DFT results

## Ag16Hg7PdGe8S32 (No. 1)
r²SCANh results
average volume per atom: 22.9 Å^3/atom

## In2NiCu (No. 123)
PBEsol results
average volume per atom: 15.6 Å^3/atom

## CoSiGe (No. 129)
PBEsol results
average volume per atom: 13.5 Å^3/atom

## GaAl2AsSb2 (P3m1)
r²SCAN results
average volume per atom: 27.1 Å^3/atom

## HfZrNi4 (No. 164)
HSE06 results
average volume per atom: 13.6 Å^3/atom

## RhSbS (Pmn21)
r²SCAN results
average volume per atom: 19.3 Å^3/atom

## epsilon-Ti2N (P42/mnm), +2.4% biaxial strain in the (100) plane
r²SCAN+D3(BJ) results
average volume per atom: 12.4 Å^3/atom
measured: unstrained Ti2N (P42/mnm): volume 12.37 Å³/atom (diffraction)

## W5Mo7 (No. 12)
r²SCAN results
average volume per atom: 15.8 Å^3/atom

## MgTa2O5 (No. 63)
r²SCAN results
average volume per atom: 14.0 Å^3/atom

## Zr3Ti2Mn3 (No. 160)
r²SCAN results
average volume per atom: 18.1 Å^3/atom

## TiV2O4 (Pnma)
r²SCAN+U results
average volume per atom: 11.5 Å^3/atom

## Al5NP4 (I-4)
r²SCAN results
average volume per atom: 17.9 Å^3/atom